Task: estimate the r2SCAN+rVV10 result for the scandium telluride ScTe [P6_3/mmc, No. 194].
Answer: net spin moment 0.00 μB/atom

Q: What does DFT (r2SCAN) give for Ag3Sn intermetallic [Pm-3m, No. 221]?
A: The bulk modulus is 88 GPa.

Q: What does r2SCAN+rVV10 give for ordered Hg0.5Cd0.5Te [Pbcn, No. 60]?
A: The G-modulus is 9.1 GPa, the modulus of elasticity is 23.9 GPa, the Poisson's ratio is 0.31, the density ρ is 7.12 g cm⁻³, the B is 20.9 GPa and the universal anisotropy is 1.5.

Task: estimate the DFT (r2SCAN) result for Ca2NI [P6_3/mmc, No. 194] (at 1.5 GPa).
Answer: relative volume change -2.543 %

Task: estimate the r2SCAN+DMFT at 600 K with a fixed double counting result for Mn4Fe3Al intermetallic [R-3m, No. 166] (double counting: fixed, bands: r2scan, kelvin: 600).
Answer: relative change in ρ at one-tenth of the assumed scattering rate 5 %, paramagnetic-state power factor at 600 K from dynamical mean-field theory 0.0 μW/(cm K²) and κe(600 K) from paramagnetic DMFT 12.8 W/mK

Q: What does DFT (r2SCAN) give for MgAg9Zn2 intermetallic [P4/mmm, No. 123]?
A: The density of states at the Fermi level is 0.28 per eV per atom.

Task: estimate the EAM (force field) result for L12 TaAl3.
Answer: softest optical mode frequency at q = 0 (negative if unstable) 144.4 cm⁻¹

Q: What does DFT (r2SCAN) give for amorphous Co–Mo–Ga–B (75 at.% Co, 8 at.% Mo, 5 at.% Ga and 12 at.% B) (remark: a learned potential made the glass; some cells are partly ordered)?
A: The harmonic specific heat at 500 K is 0.421 J g⁻¹ K⁻¹ and the harmonic specific heat at 600 K is 0.427 J g⁻¹ K⁻¹.

Q: What does DFT (r2SCAN) give for Fe2P-type Pd2Si?
A: The V/N is 14.1 Å³/atom.
As measured, it has a volume of 13.94 Å³/atom (diffraction).

Task: estimate the DFT (r2SCAN) result for the 99Ru Mössbauer effect in Y6Ru2Cu intermetallic [Immm, No. 71].
Answer: average Mössbauer isomer shift (IS) referenced to ruthenium metal 0.22 mm/s

Task: estimate the DFT (r2SCAN) result for TiPdSi [P-62m].
Answer: calculated band gap Eg 0.00 eV

Q: What does r2SCAN + spin-orbit coupling give for Ag2ZnSiTe4 [I-4] (remark: The undoped crystal's own electrons and holes change the coefficient by 10 μV/K or more up to 10¹⁸ per cm³ at 900 K, and the second set's often at heavier doping and lower temperature too. Those values hang on the gap, and on giving electrons and holes the same relaxation time. r2SCAN usually makes a gap too narrow. HSE06 gives these bands a gap of 1.38 eV)?
A: The intrinsic Seebeck coefficient at 600 K is -308 μV K⁻¹ and the intrinsic Seebeck coefficient at 900 K is -134 μV K⁻¹.

Q: What does DFT (PBEsol) give for Rb2MgSiTe4 [I-42m]?
A: The softest optical mode frequency at q = 0 (negative if unstable) is 46.31 cm⁻¹, the direction-averaged optical dielectric constant is 6.220 and the orientationally averaged refractive index in the long-wavelength limit is 2.494.

Task: estimate the DFT (r2SCAN) result for NbAuSn2 intermetallic [P3_1, No. 144].
Answer: density ρ 10.40 g cm⁻³, energy above the lowest-energy combination of other phases 15 meV per atom, atomisation energy per atom 4.23 eV atom⁻¹ and N(EF) 0.19 per eV per atom

Task: estimate the hybrid DFT (HSE06) result for Ba2CuTeO6 [I4/mmm].
Answer: calculated band gap Eg 2.97 eV

Task: estimate the r2SCAN+rVV10 result for CuAu-ordered In0.5Al0.5As.
Answer: elastic constant C11 124 GPa, elastic constant C12 29.6 GPa, elastic constant C13 52.8 GPa, elastic constant C33 98.4 GPa, elastic constant C44 46.3 GPa and elastic constant C66 23.8 GPa

Task: estimate the HSE06 + spin-orbit coupling result for n-type carriers in cesium lithium scandium iodide Cs2LiScI6 [P-3m1, No. 164].
Answer: Seebeck coefficient (1e+18 cm⁻³ doping, 300 K) -580 μV K⁻¹, Seebeck coefficient (1e+19 cm⁻³ doping, 300 K) -384 μV K⁻¹, Seebeck coefficient (1e+20 cm⁻³ doping, 300 K) -204 μV K⁻¹ and Seebeck coefficient (1e+21 cm⁻³ doping, 300 K) -85 μV K⁻¹

Task: estimate the r2SCAN+rVV10 result for ordered Cs0.5Rb1.5InI3 [C2/m, No. 12].
Answer: Bader partial charge averaged over Cs sites 0.80 e, Bader partial charge averaged over Rb sites 0.82 e, Bader partial charge averaged over In sites 0.65 e and Bader partial charge averaged over I sites -0.76 e

Task: estimate the DFT (r2SCAN) result for the tungsten gallium carbide W2GaC [P6_3/mmc, No. 194] (on the lattice of Cr2GaC).
Answer: mean NN distance 2.156 Å and mean W-site bond distance (CN = 3) 2.037 Å

Task: estimate the DFT (r2SCAN) result for the gadolinium magnesium manganese hydride GdMg2MnH8 [P-3m1, No. 164].
Answer: density of states effective mass for electrons 0.64 m0, conduction band effective density of states Nc at 300 K 1.3e+19 cm^-3, separation between the lowest conduction band and the next one of the same spin 0.00 eV, energy of the opposite-spin conduction band minimum above the CBM 0.55 eV, hole eff. mass 2.4 m0 and mh* (DOS) 5.4 m0

Q: What does hybrid DFT (HSE06) give for Zn4Sn2O7(O3) [Imm2, No. 44]?
A: The calculated minimum direct band gap is 2.49 eV.

Task: estimate the r2SCAN+rVV10 shifted to the HSE06 gap result for the mercury neptunium chloride HgNpCl5 [P-1, No. 2].
Answer: index of refraction at 42° to the a-axis for a wavelength of 589 nm 1.94, principal refractive index at 589 nm (32° from b) 2.01 and principal refractive index at 589 nm (axis inclined 45° to c) 2.08

Task: estimate the HSEsol result for a neutral Ru vacancy in Ti3MoRuCo [P4mm] (24-atom cell).
Answer: DOS near EF (about ±0.4 eV) 0.616 states/eV per atom, spin polarization near the Fermi level 6.30 %, total magnetic moment per cell 2.656 Bohr magnetons and largest local magnetic moment (spin contribution) 1.633 Bohr magnetons

Q: What does r2SCAN+rVV10 give for Rb4VS4 [P42/nmc]?
A: The effective density of states in the valence band at 300 K is 2.2e+20 cm^-3, the energy offset ΔE to the next same-spin valence band is 0.00 eV and the energy offset to the valence-band maximum of the other spin channel is 1.56 eV.